Simulation summary

Task: estimate the PBEsol+DMFT result for CaNbIr2Al (I-4m2).
Answer: γel 9.770 mJ/(mol K²)

Q: What does PBEsol+DMFT give for ordered Ba0.5Sr0.5Co2P4 (P4/mmm) (at 12 GPa)?
A: The γel is 10.689 mJ/(mol K²).

Q: What does PBEsol+DMFT give for MnAlSi (P4/nmm)?
A: The γel is 39.24 mJ/(mol K²).

Task: estimate the PBEsol+DMFT result for ZrNiAl (P63/mmc).
Answer: γel 3.900 mJ/(mol K²)

Task: estimate the PBEsol+DMFT result for Ni5In3 (Cmmm).
Answer: γel 17.952 mJ/(mol K²)

Q: What does PBEsol+DMFT give for ordered HfIrCoGa0.5Al0.5 (P-4m2)?
A: The γel is 19.920 mJ/(mol K²).

Q: What does PBEsol+DMFT give for RhCo3Pt2 (P2/m)?
A: The γel is 82.56 mJ/(mol K²).

Q: What does PBEsol+DMFT give for vanadium diantimonide (VSb2) (I4/mcm)?
A: The γel is 10.902 mJ/(mol K²).

Q: What does PBEsol+DMFT give for Ba2SrRuO6 (I4/m) (-0.5% biaxial strain in the (001) plane) (remark: not the ground state)?
A: The γel is 65.08 mJ/(mol K²).

Task: estimate the PBEsol+DMFT result for PtCoAl (C2/m).
Answer: γel 22.638 mJ/(mol K²)

Task: estimate the PBEsol+DMFT result for the (111) surface of CrIr3 (Pm-3m) (4.4 Å film).
Answer: γel 13.156 mJ/(mol K²)

As measured, Ni3In (P63/mmc) has a Sommerfeld coefficient of 51.6 mJ/(mol K²) (with the phonons' share taken from Ni₃Sn, at a low temperature, from the heat capacity, on a sintered polycrystal).
Task: estimate the PBEsol+DMFT result for D019 Ni3In (-2.4% uniaxial strain along [0001]).
Answer: γel 28.008 mJ/(mol K²)

Task: estimate the PBEsol+DMFT result for VMnCoNi (Pmmm).
Answer: γel 31.624 mJ/(mol K²)

Task: estimate the PBEsol+DMFT result for YRhIn2 (Cmcm).
Answer: γel 6.468 mJ/(mol K²)

Task: estimate the PBEsol+DMFT result for NbAg5 (P4/mmm).
Answer: γel 7.992 mJ/(mol K²)

Task: estimate the PBEsol+DMFT result for CaMnRhP2 (I-4m2) (-1% uniaxial strain along [100]).
Answer: γel 6.200 mJ/(mol K²)

Q: What does PBEsol+DMFT give for B19 TiPt (Pmma)?
A: The γel is 5.700 mJ/(mol K²).

Task: estimate the PBEsol+DMFT result for Sr2NiP (Amm2) (on the lattice of Ca2NiP).
Answer: γel 6.644 mJ/(mol K²)

Q: What does PBEsol+DMFT give for a (110) slab of rutile vanadium(IV) oxide (VO2) (6.4 Å film)?
A: The γel is 26.739 mJ/(mol K²).

Task: estimate the PBEsol+DMFT result for YFeB (P4/nmm) (+2% biaxial strain in the (001) plane).
Answer: γel 10.074 mJ/(mol K²)

Q: What does PBEsol+DMFT give for YNi2GeP (I4mm)?
A: The γel is 5.595 mJ/(mol K²).

Q: What does PBEsol+DMFT give for TaPd7 (Fm-3m)?
A: The γel is 9.448 mJ/(mol K²).

Q: What does PBEsol+DMFT give for α-VIr (Cmmm)?
A: The γel is 4.664 mJ/(mol K²).

Task: estimate the PBEsol+DMFT result for the (110) surface of WRhPt (I4mm) (3.9 Å film).
Answer: γel 5.004 mJ/(mol K²)